DFT results

beryllium telluride (R3̄m, rhombohedral) by HSE06+D3(BJ) => computed minimum direct energy gap 3.512 eV [measured: BeTe (F-43m): smallest direct gap = 4.1 eV (298 K)]
P2₁2₁2₁ BaGeO₃(001) covered by P4₂/mnm GeO₂(100) by r2SCAN+rVV10 => work of separation W_sep 1.03 J/m2, d_min (film–substrate) 1.92 angstrom, interface dipole Δ 3.76 eV
Rb2CuTaSe4 (Fddd), Se vacancy by DD-RSH-CAM (remark: further charges may be stable) => transition level ε(+/0) measured from the VBM 1.75 eV, transition level ε(+/0) measured down from the CBM 2.08 eV
NiRh₄Si₂ (R3̄m, rhombohedral) by hybrid DFT (HSE06) => computed band-gap energy 0.00 eV
YBiCoO₆ (P1̄, triclinic) by r2SCAN+U+rVV10 => mass per unit volume 6.71 g/cc, formation energy with respect to competing phases 133 meV per atom
C15 CaNi₂ (Fd3̄m, cubic) by DFT (r2SCAN) => Ca RMS displacement per axis at 0 K 0.050 angstrom, Ni RMS displacement per axis at 0 K 0.044 angstrom
NaRuO₃ (Pnma, orthorhombic), start: r²SCAN by G₀W₀@r2SCAN => splitting between majority- and minority-spin conduction band minima in r²SCAN-based G0W0 0.00 eV, valence band edge spin splitting (G0W0 on r2SCAN) 0.00 eV
RbCuPdSe₅ (P2₁/m, monoclinic) by the study of doping limits (r2SCAN+rVV10, against HSE06's band edges) => n-type pinning energy below the CBM 0.55 eV, p-type Fermi-level pinning energy above the valence-band maximum 0.22 eV
Y2HfO5 (Cmcm), at 300 K by DFT (r2SCAN) => phonon frequency below which 50% of the heat is carried 60 cm⁻¹, phonon frequency below which 90% of the heat is carried 201 cm⁻¹
K2Hg2Sb2Te5Se (Pmn21) by DFT (r2SCAN) => ΔE_f -0.50 eV atom⁻¹
Y₄Ni₃Ga (Pmm2, orthorhombic) by DFT (r2SCAN) => second-order elastic constant C11 94.4 GPa, second-order elastic constant C12 66.1 GPa, second-order elastic constant C13 58.7 GPa, second-order elastic constant C22 110 GPa, second-order elastic constant C23 68.7 GPa, second-order elastic constant C33 99.1 GPa
InAl2CrSe6 (C2/c) by r2SCAN shifted to the HSE06 gap => refractive index (589 nm, 25° from c) 3.20, index of refraction for b-polarized light (589 nm) 3.27, principal refractive index at 589 nm (14° from a) 3.32
nickel monoaluminide (P3̄m1, trigonal), neutral Ni vacancy defect (next to 12 Ni), aluminum-rich, 54 atoms/cell by DFT (PBEsol) => defect formation energy 1.56 eV
Fm3̄m Ni(100) covered by P2₁ HfZrO₄(001) by r2SCAN+rVV10 (remark: this method missed its lab check) => out-of-plane static dielectric constant of the film 19.8
BaCdOSe (P63mc) by r2SCAN with spin–orbit coupling => magnitude of the valence-band spin splitting 0.00 meV, spin splitting of the conduction band 0.00 meV, conduction-band spin-splitting coefficient α 0.21 eV Å
PdAuBi₂ (P3̄m1, trigonal), (101̄1) facet, Bi termination above Au by DFT (r2SCAN) => E_vac − E_F 4.28 eV
C₁₀H₁₈BrNO₄S (P2₁, monoclinic) by r2SCAN+rVV10 => second-order elastic constant C11 39.0 GPa, second-order elastic constant C12 12.8 GPa, second-order elastic constant C13 11.3 GPa, second-order elastic constant C22 34.0 GPa, second-order elastic constant C23 13.6 GPa, second-order elastic constant C33 20.6 GPa
FrCsPtH₂ (P4/mmm, tetragonal), superlattice with a 2 + 2 repeat by r2SCAN+SOC => computed band-gap energy 1.19 eV
LiCu3 (Pmm2) by DFT (PBEsol) (remark: doubtful) => mean magnitude of the group velocity on the Fermi surface 7.842 10⁵ m/s
Cr₅Ir (P4/mmm, tetragonal) by DFT (r2SCAN) => reflectance (λ = 450 nm) 56 %, reflectance (λ = 550 nm) 56 %, reflectance (λ = 633 nm) 56 %, reflectance (λ = 650 nm) 56 %
NaB3S5 (P1) by DFT (r2SCAN) => Bader volume averaged over Na sites 10.8 Å³, Bader volume averaged over B sites 4.2 Å³, Bader volume averaged over S sites 30.1 Å³
VTaCSe₂ (P3m1, trigonal) by HSE06+D3(BJ) => density of electronic states g(E) within roughly 0.2 eV on either side of the Fermi level 0.152 states/eV per atom, arithmetic mean of the Voigt and Reuss shear moduli 79.15 GPa, Hill-averaged Young's modulus 187.5 GPa, elastic modulus C11 313.7 GPa, elastic modulus C12 54.49 GPa, elastic modulus C13 28.95 GPa
cadmium pyrotantalate (Fd3̄m, cubic) by DFT (r2SCAN) => mass per unit volume 8.27 g/cc, formation energy with respect to competing phases -27 meV per atom, E_coh 5.92 eV atom⁻¹
EuZn₂P₂ (P3̄m1, trigonal) by hybrid DFT (HSE06) => total magnetic moment per atom 1.40 μB per atom [measured: saturation moment per atom = 1.36 μB (trigonal CaAl2Si2-type, single crystal, 2 K, SQUID magnetisation isotherm)]
ordered InAs₀.₅P₀.₅ (P4̄m2, tetragonal) by r2SCAN with spin–orbit coupling (remark: The undoped crystal's own electrons and holes change the coefficient by 10 μV/K or more up to 10¹⁸ per cm³ at 600 K and up to 10¹⁹ at 900 K, and the second set's often at heavier doping and lower temperature too. Those values hang on the gap, and on giving electrons and holes the same relaxation time. r2SCAN usually makes a gap too narrow. HSE06 gives these bands a gap of 0.81 eV) => intrinsic conductivity normalised by the relaxation time τ at 300 K 4.3e-05 ×10¹⁸ per Ω m s, intrinsic conductivity normalised by the relaxation time τ at 600 K 0.020 ×10¹⁸ per Ω m s, intrinsic conductivity normalised by the relaxation time τ at 900 K 0.20 ×10¹⁸ per Ω m s
Fe₂AlB₂ (Cmmm, orthorhombic) by DFT (r2SCAN) => s11(0 K) 2.51 1/TPa, s22(0 K) 2.78 1/TPa, s33(0 K) 2.85 1/TPa, s12(0 K) -0.58 1/TPa, s13(0 K) -0.60 1/TPa, s23(0 K) -0.63 1/TPa
Ti₄Rh₅Ga (P4/mmm, tetragonal) by DFT (r2SCAN) => Drude plasma frequency 4.42 eV, Fermi velocity v_F (rms) 3.37 ×10⁵ m/s, ρ·λ 9.02 ×10⁻¹⁶ Ω m², minimum plasma energy ħω_p 1.21 eV, ω_p,max 5.35 eV, best-axis ρλ 6.19 ×10⁻¹⁶ Ω m²
LaYAsS (R3m, rhombohedral), interstitial S diffusion, path: the easiest that leads in all three directions by r2SCAN+rVV10 on a learned potential's paths => 3D migration barrier 2.23 eV
LaInTe₂ (R3̄m, rhombohedral) by r2SCAN+rVV10 => bulk modulus B_0 30 GPa
Pnma YAlO3(110) on Cmce Bi2TeO6(110) by r2SCAN+rVV10 with HSE06 band edges => valence band offset (film relative to the substrate) -0.310 eV, conduction band offset (film relative to the substrate) 4.08 eV
WMoSi4 (P4/mmm) by SCAN+rVV10 => ΔE_f -0.38 eV atom⁻¹
trimagnesium dinitride (R3̄c, rhombohedral), holes by HSE06 with spin–orbit coupling => maximum PF/τ at 300 K with a Seebeck coefficient of at least 100 μV/K in magnitude 12 ×10¹⁰ W/(m K² s)